Simulation summary

compound, symmetry, system, method, remark, result, lab value
CsCl-type ScPt, -, -, r²SCANh, -, lattice parameter a 3.281 angstrom, a = 3.27 Å (diffraction)
tetragonal Na2MnGe2Se6, No. 140, calculated at 300 K, r²SCAN+rVV10, -, third-order force as a percentage of the second-order force for classical thermal displacements 20; % of heat-carrying phonon scattering from 4ph processes 25; coherences' conductivity κC as a percentage of total lattice thermal conductivity 18, -
orthorhombic W2Zn, No. 67, -, OFR2, -, cell volume per atom 15 A^3/atom, -
monoclinic RaCm2F8, No. 12, -, r²SCAN shifted to the HSE06 gap, -, refractive index in the long-wavelength limit 1.59; electronic dielectric constant 2.54; index of refraction at 589 nm 1.60; zero-frequency electronic birefringence Δn(0) 0.016; birefringence (λ = 589 nm) 0.017; Abbe number (νd) 95, -
monoclinic AgRhS2, No. 11, -, r²SCAN+SOC, "The undoped crystal's own electrons and holes change the coefficient by 10 μV/K or more up to 10¹⁸ per cm³ at 600 K and up to 10¹⁹ at 900 K, and the second set's often at heavier doping and lower temperature too. Those values, of which some even have their sign reversed, hang on the gap, and on giving electrons and holes the same relaxation time. r2SCAN usually makes a gap too narrow. HSE06 gives these bands a gap of 1.62 eV", "σ/τ in the direction of maximum conductivity at zero doping and T = 600 K 0.0057 ×10¹⁸ per Ω m s; σ/τ in the direction of maximum conductivity at zero doping and T = 900 K 0.17 ×10¹⁸ per Ω m s; undoped σ/τ along the second-best conducting axis at 600 K 0.0047 ×10¹⁸ per Ω m s; undoped σ/τ along the second-best conducting axis at 900 K 0.15 ×10¹⁸ per Ω m s; relaxation-time-normalized conductivity at 600 K (undoped, third-highest principal value) 0.0043 ×10¹⁸ per Ω m s; relaxation-time-normalized conductivity at 900 K (undoped, third-highest principal value) 0.13 ×10¹⁸ per Ω m s", -
monoclinic SrLaO, No. 12, -, r²SCAN+rVV10, -, minimum lanthanum–oxygen bond distance d_min 2.35 angstrom; shortest Sr–Sr distance 4.16 angstrom, -
orthorhombic AsPO4, No. 63, -, PBEsol, -, conduction-band effective mass 1.15 m₀, -
cubic MgHfRhIr, No. 216, -, r²SCAN, -, rigidity modulus 91.0 GPa; Young's modulus 235 GPa; Poisson's ratio (μ) 0.29; volumetric mass density 13 g/cc; bulk modulus under hydrostatic loading 187 GPa; universal anisotropic index 0.03, -
adamite-type cobalt hydroxide phosphate, -, -, r²SCAN+U, -, n-type DOS effective mass 14 m₀; Nc at room temperature 1.3e+21 cm^-3; gap to the next-higher conduction band in the same spin channel 0.20 eV; effective mass (holes) 3.5 m₀; hole density-of-states effective mass 4.8 m₀; hole effective density of states (Nv) at room temperature 2.6e+20 cm^-3, -
orthorhombic Ba2InGaO5, No. 36, -, r²SCAN, -, minimum gallium–oxygen bond distance d_min 1.81 angstrom; minimum indium–oxygen bond distance d_min 2.10 angstrom; minimum barium–oxygen bond distance d_min 2.65 angstrom, -
orthorhombic K4BaP2S8, No. 72, -, r²SCAN+rVV10 shifted to the HSE06 gap, -, "direct optical absorption onset E_onset at 1 μm⁻¹ 4.09 eV; calculated excess of the optical onset over the energy gap 0.13 eV; direct optical absorption onset E_onset at 10 μm⁻¹ 4.37 eV; direct absorption coefficient at 589 nm 0.00 per μm; ideal solar cell efficiency η (thickness L = 0.5 μm, direct absorption) 0.0 %", -
rhombohedral Zn2In2S5, No. 160, -, r²SCAN+D3, -, E_form -0.8 eV per atom, -
antiperovskite Na3OCl, -, holes, HSE06+SOC, "The holes are so heavy that they may hop rather than move in bands, which the calculation assumes", "S (900 K, doping 1e+18 cm⁻³) 934 μV/K; S (900 K, doping 1e+19 cm⁻³) 735 μV/K; S (900 K, doping 1e+20 cm⁻³) 537 μV/K; S (900 K, doping 1e+21 cm⁻³) 339 μV/K", -
rhombohedral Na4PaU3N8, No. 166, -, r²SCAN shifted to the HSE06 gap, -, ordinary refractive index at 589 nm 2.63; refractive index n in the crystallographic c direction at λ = 589 nm 2.17, -
orthorhombic Sr3Ca4Bi4, No. 71, -, r²SCAN+rVV10, -, Sr 4d partial density of states at the Fermi level per eV per Sr atom 0.27; Ca 3d partial density of states at the Fermi level per eV per Ca atom 0.43; Bi 6s partial density of states at the Fermi level per eV per Bi atom 0.007; Bi 6p partial density of states at the Fermi level per eV per Bi atom 0.074, -
orthorhombic BaYAuTeSe2, No. 63, electrons, HSE06+SOC, -, "S (300 K, doping 1e+18 cm⁻³) -519 μV/K; S (300 K, doping 1e+19 cm⁻³) -322 μV/K; S (300 K, doping 1e+20 cm⁻³) -137 μV/K; S (300 K, doping 1e+21 cm⁻³) -31 μV/K", -
orthorhombic PbCrO(BO3), No. 62, "(001) slab, terminated by Pb over B, 2 O and O, from the bulk band edges", r²SCAN+U, -, surface ionization energy 3.9 eV, -
triclinic Mn2FeRuN4, No. 1, -, HSE06, -, calculated E_gap 0.0 eV, -
zirconium dihydride (101) grown on zinc aluminum telluride (100), -, -, r²SCAN+rVV10, -, shortest interatomic distance across the interface 2.51 angstrom; interfacial dipole shift -1.02 eV, -
monoclinic InSbO4 (indium antimonate), No. 14, -, r²SCAN, -, electron Fröhlich coupling constant 1.11; electron polaron stabilization energy 75 meV; electron polaron mass 0.29 m₀; αh 2.97; E_bind of the hole polaron 207 meV; effective mass of the hole polaron 3.2 m₀, -
trigonal BaSr2S3, No. 164, calculated at 300 K, r²SCAN+rVV10, -, third-order force as a percentage of the second-order force for classical thermal displacements 19; % of heat-carrying phonon scattering from 4ph processes 7; coherences' conductivity κC as a percentage of total lattice thermal conductivity 2, -
LiPuAs2, Pm, -, r²SCAN, -, magnetic polarization J 0.001 T; DOS spin polarization at EF 0.0 %, -
monoclinic PbCdOCl2, No. 14, calculated at 300 K, r²SCAN, -, 50% thermal conductivity accumulation frequency at 100 nm grain size 31 cm^-1; 90% thermal conductivity accumulation frequency at 100 nm grain size 346 cm^-1, -
TiCl2, C2/m, "sheet, 1 layer", rev-vdW-DF2, -, cleavage energy 0.2 J/m^2, -
monoclinic HfTiI6, No. 12, -, HSE06, -, maximum absolute site-projected moment within Ti spheres 1.49 μ_B, -
C11b Hf2Cu, -, -, r²SCAN, -, phonon energy at which the cumulative resistivity at 77 K reaches 50% of its total 11 meV, -
L12 scandium trialuminide, -, -, r²SCAN, -, room-temperature resistivity 6 μΩ·cm, -
cubic NiTe2 (nickel ditelluride), No. 205, keeping the PdTe2 lattice, HSE06, -, calculated E_gap 0.0 eV, "unstrained NiTe2 (P-3m1): band gap 0 eV (a metal, no gap)"
2H-SiGe, -, -, AM05, -, cell volume per atom 21 A^3/atom, -
tetragonal Ca2MnRh4Sb3, No. 115, -, r²SCAN, -, Ca 3d partial density of states at the Fermi level per eV per Ca atom 0.33; Mn 3d partial density of states at the Fermi level per eV per Mn atom 0.21; Rh 4d partial density of states at the Fermi level per eV per Rh atom 0.52; Sb 5s partial density of states at the Fermi level per eV per Sb atom 0.026; Sb 5p partial density of states at the Fermi level per eV per Sb atom 0.50, -
tetragonal Mo2CuAl5, No. 115, -, revTPSS, -, magnetic moment per atom 0.0 μB per atom, -
tetragonal LaZn4Ge3, No. 123, -, r²SCAN, -, reflectance at 450 nm 58 %; reflectance at 550 nm 56 %; reflectance at 633 nm 59 %; reflectance at 650 nm 60 %, -